DFT results

- L10 MnIr [P4/mmm], (101) surface: DFT-r2SCAN γ_surf 2.39 J m⁻²
- Mg2HfRh3 [P-3m1]: DFT-r2SCAN formation energy per atom -0.80 eV atom⁻¹
- amorphous HfO2 with a Ti overlayer: r²SCAN with HSE06 band edges (remark: a learned potential made the glass; doubtful) hole barrier height 4.33 eV
- hollandite titanium(IV) oxide [I4/m]: DFT-r2SCAN density ρ 3.449 g/cc, average nearest-neighbor distance 1.881 Å, a 10.20 Å, unit-cell parameter c 2.960 Å, average distance from the Ti site to its 6 nearest neighbors 1.968 Å [expt.: density 3.46 g/cm³ (hollandite TiO2(H)), a = 10.161, c = 2.97 Å (hollandite TiO2(H))]
- MgSnAsP [R3m]: DFT-r2SCAN volume 20.9 Å3/atom
- AgMg2AlS4 [I-42m]: GW (G0W0 from r²SCAN) theoretical band-gap energy 4.07 eV
- FrAgF4 [Immm]: DFT-r2SCAN formation energy per atom -1.89 eV atom⁻¹
- glassy Ta0.56Ti0.44O2.28: r²SCAN+rVV10 (remark: a learned potential made the glass; this method failed its lab check; its conductivities tend to be low) AF thermal conductivity at 100 K 0.371 W m-1 K-1, AF thermal conductivity at 150 K 0.522 W m-1 K-1, AF thermal conductivity at 200 K 0.634 W m-1 K-1, AF thermal conductivity at 250 K 0.718 W m-1 K-1, AF thermal conductivity at 400 K 0.860 W m-1 K-1, AF thermal conductivity at 500 K 0.907 W m-1 K-1
- Mg5ZrAu4 [P4/mmm]: DFT-r2SCAN Fermi-level DOS including spin-orbit effects 0.40 per eV per atom
- Ti4CAs2N [P-3m1]: DFT-r2SCAN free-carrier plasma energy without interband screening 3.41 eV, lowest-energy plasmon 21.10 eV, fraction of incident sunlight absorbed by an opaque specimen 46 %, fraction of daylight transmitted by a 10-nm-thick film 25 %, energy width ΔE of the hyperbolic window 0.00 eV, ⟨ε2^inter⟩ (800–2500 nm) 32
- CaMg3Au2 [Pmc21]: DFT-r2SCAN Drude plasma energy ħΩ_p 5.16 eV, Fermi velocity vF (rms) 7.35 ×10⁵ m/s, ρλ 14.5 ×10⁻¹⁶ Ω m², ħω_p,min 4.84 eV, Drude plasma energy (maximum over directions) 5.34 eV, figure of merit ρλ along the optimal transport axis 13.4 ×10⁻¹⁶ Ω m²
- palladium thiophosphate [P-3m1]: r²SCANh a 7.053 Å, unit-cell parameter c 7.313 Å [expt.: a = 6.836, c = 7.239 Å (diffraction)]